YCuAg [#14] by DFT (r2SCAN) -> energy above hull 19 meV/atom, cohesive energy 3.89 eV/atom, states at Fermi level 0.64 per eV per atom, unenhanced Sommerfeld coefficient 4.53 mJ/(mol K²), density 7.33 g/cm³
FeCo6Ni [Amm2] by DFT (r2SCAN) -> energy above hull 82 meV/atom, cohesive energy 4.69 eV/atom, states at Fermi level 0.79 per eV per atom, unenhanced Sommerfeld coefficient 14.88 mJ/(mol K²), density 9.00 g/cm³
Pd14PtZn [#123] by DFT (r2SCAN) -> energy above hull 3 meV/atom, cohesive energy 4.13 eV/atom, states at Fermi level 1.19 per eV per atom, unenhanced Sommerfeld coefficient 44.8 mJ/(mol K²), density 12.22 g/cm³, formation energy with spin-orbit coupling -0.099 eV/atom
Ti2TaAg [#123] by DFT (r2SCAN) -> energy above hull 66 meV/atom, cohesive energy 5.02 eV/atom, states at Fermi level 0.71 per eV per atom, unenhanced Sommerfeld coefficient 6.64 mJ/(mol K²), density 9.14 g/cm³, formation energy with spin-orbit coupling 0.025 eV/atom
Th3P4-type Nd3S4 by r2SCAN, quasi-harmonic to first order, at constant pressure, with the electrons' part, if any -> heat capacity at constant pressure at 300 K by r2SCAN 177.1 J/(mol K)
Co2Si [#189] by PBEsol+DMFT -> electronic heat capacity coefficient γ 20.049 mJ/(mol K²)
NbMnCo [#74] by DFT (r2SCAN) -> energy above hull 101 meV/atom, cohesive energy 4.87 eV/atom, states at Fermi level 0.99 per eV per atom, unenhanced Sommerfeld coefficient 7.02 mJ/(mol K²), density 8.57 g/cm³
Pr4C2Cl5 [#71] by DFT (r2SCAN) -> energy above hull 0.0 meV/atom, states at Fermi level 0.18 per eV per atom, unenhanced Sommerfeld coefficient 4.7 mJ/(mol K²), density 4.74 g/cm³
LaSc5Ru6 [#71] by DFT (r2SCAN) -> energy above hull 38 meV/atom, cohesive energy 5.63 eV/atom, states at Fermi level 0.50 per eV per atom, unenhanced Sommerfeld coefficient 14.2 mJ/(mol K²), density 7.88 g/cm³
Ni11BeGe4 [#141], element: Be by a learned potential, harmonic, at constant volume, without any electrons' part, on a structure that the potential relaxed and DFT didn't -> harmonic heat capacity at 298 K by a learned potential 365 J/(mol K)
RhZn2 [I41/amd] by DFT (r2SCAN) -> energy above hull 27 meV/atom, cohesive energy 3.20 eV/atom, states at Fermi level 0.35 per eV per atom, unenhanced Sommerfeld coefficient 2.49 mJ/(mol K²), density 9.54 g/cm³
Li2SiS3 [#36] by r2SCAN, harmonic -> ratio of the lowest phonon gap's upper edge to its lower (1 if there is no gap) by r2SCAN 1.11, zero-point energy by r2SCAN 54.1 meV per atom, vibrational entropy at 298 K by r2SCAN 138.6 J/(mol K)
Tl2CS3 [#15] by r2SCAN+rVV10 -> vibrational entropy (50 K) 61.2 J/(mol K), vibrational entropy (100 K) 117.0 J/(mol K), vibrational entropy (200 K) 189.6 J/(mol K), vibrational entropy (298 K) 237.6 J/(mol K), vibrational entropy (600 K) 331.8 J/(mol K), vibrational entropy (1000 K) 405.6 J/(mol K)
Nb2MoCo [#123] by PBEsol+DMFT -> electronic heat capacity coefficient γ 14.428 mJ/(mol K²)
PdPt4Ni3 [#139] by PBEsol+DMFT -> electronic heat capacity coefficient γ 50.576 mJ/(mol K²)
ScZrRh2 [#225] by PET-OMAD-S (machine-learned potential) -> lowest optical phonon at the zone centre (negative if imaginary) 117.7 cm⁻¹, mean linear thermal expansion coefficient at 300 K 10.36 10⁻⁶/K, mean Grüneisen parameter at 300 K 2.047, heat capacity at constant pressure at 300 K 97.04 J/(mol K), entropy at 298.15 K 145.68 J/(mol K)
BaCaSi [Pnma] by DFT (r2SCAN) -> vibrational entropy (50 K) 18.0 J/(mol K), vibrational entropy (100 K) 46.8 J/(mol K), vibrational entropy (200 K) 89.7 J/(mol K), vibrational entropy (298 K) 117.9 J/(mol K), vibrational entropy (600 K) 168.9 J/(mol K), vibrational entropy (1000 K) 207.0 J/(mol K)
melt-quenched amorphous TaTiOx (Ta:Ti = 75:25) by r2SCAN+rVV10 (remark: a learned potential made the glass) -> vibrational entropy at 300 K 2.38 k_B per atom, zero-point energy 72.2 meV/atom
MgCuZn11 [#12] by DFT (r2SCAN) -> energy above hull 37 meV/atom, cohesive energy 1.71 eV/atom, states at Fermi level 0.33 per eV per atom, unenhanced Sommerfeld coefficient 10.1 mJ/(mol K²), density 7.02 g/cm³
1T-CoTe2 by PBEsol+DMFT -> electronic heat capacity coefficient γ 3.855 mJ/(mol K²) [measured: CoTe2 (Pnnm): Sommerfeld coefficient 12.45 mJ/(mol K²) (below 7 K, from the heat capacity, on a single crystal)]
Rh2PdSi3 [#62] by PET-MAD, harmonic, at constant volume, on a structure that the potential relaxed and DFT didn't -> harmonic heat capacity at 298 K by a learned potential 133.2 J/(mol K)
Co3Te4 [#12] by DFT (r2SCAN) -> energy above hull 52 meV/atom, cohesive energy 3.41 eV/atom, states at Fermi level 0.34 per eV per atom, unenhanced Sommerfeld coefficient 5.60 mJ/(mol K²), density 8.00 g/cm³, formation energy with spin-orbit coupling -0.085 eV/atom
AgPd2S3 [#164] by DFT (r2SCAN) -> vibrational entropy (50 K) 25.2 J/(mol K), vibrational entropy (100 K) 66.6 J/(mol K), vibrational entropy (200 K) 138.6 J/(mol K), vibrational entropy (298 K) 190.2 J/(mol K), vibrational entropy (600 K) 289.8 J/(mol K), vibrational entropy (1000 K) 364.8 J/(mol K)
MgNiF4 [#109] by r2SCAN+U -> vibrational entropy (50 K) 4.8 J/(mol K), vibrational entropy (100 K) 24.6 J/(mol K), vibrational entropy (200 K) 76.2 J/(mol K), vibrational entropy (298 K) 120.6 J/(mol K), vibrational entropy (600 K) 214.8 J/(mol K), vibrational entropy (1000 K) 288.6 J/(mol K)
Ca2LaMg2In2 [#166] by DFT (r2SCAN) -> energy above hull 56 meV/atom, cohesive energy 2.72 eV/atom, states at Fermi level 0.43 per eV per atom, unenhanced Sommerfeld coefficient 7.14 mJ/(mol K²), density 3.96 g/cm³
ZnPd2SiO5 [P2221] by PET-MAD, harmonic, on a structure that the potential relaxed and DFT didn't -> ratio of the lowest phonon gap's upper edge to its lower (1 if there is no gap) by a learned potential 1.01, zero-point energy by a learned potential 76.7 meV per atom, vibrational entropy at 298 K by a learned potential 167.4 J/(mol K)
Mn5Ge3B [#193] by DFT (r2SCAN) -> energy above hull 60 meV/atom, cohesive energy 3.96 eV/atom, states at Fermi level 0.34 per eV per atom, unenhanced Sommerfeld coefficient 7.11 mJ/(mol K²), density 7.49 g/cm³
TaSbS4 [#10] by r2SCAN+rVV10 -> energy above hull 31 meV/atom, cohesive energy 4.63 eV/atom, states at Fermi level 0.15 per eV per atom, unenhanced Sommerfeld coefficient 2.16 mJ/(mol K²), density 5.18 g/cm³, formation energy with spin-orbit coupling -0.719 eV/atom
BaCu3As3 [Pm-3n] by DFT (r2SCAN) -> energy above hull 49 meV/atom, cohesive energy 3.61 eV/atom, states at Fermi level 0.47 per eV per atom, unenhanced Sommerfeld coefficient 7.77 mJ/(mol K²), density 6.19 g/cm³
MgTi4S8 [#166] by DFT (r2SCAN) -> energy above hull 12 meV/atom, cohesive energy 4.96 eV/atom, states at Fermi level 0.41 per eV per atom, unenhanced Sommerfeld coefficient 12.6 mJ/(mol K²), density 3.13 g/cm³
Ti3MoZn [#63] by DFT (r2SCAN) -> energy above hull 29 meV/atom, cohesive energy 4.37 eV/atom, states at Fermi level 0.75 per eV per atom, unenhanced Sommerfeld coefficient 8.80 mJ/(mol K²), density 6.42 g/cm³
CuIn2Te4 [#12] by r2SCAN+rVV10 -> energy above hull 87 meV/atom, cohesive energy 3.03 eV/atom, states at Fermi level 0.20 per eV per atom, unenhanced Sommerfeld coefficient 3.22 mJ/(mol K²), density 6.43 g/cm³, formation energy with spin-orbit coupling -0.254 eV/atom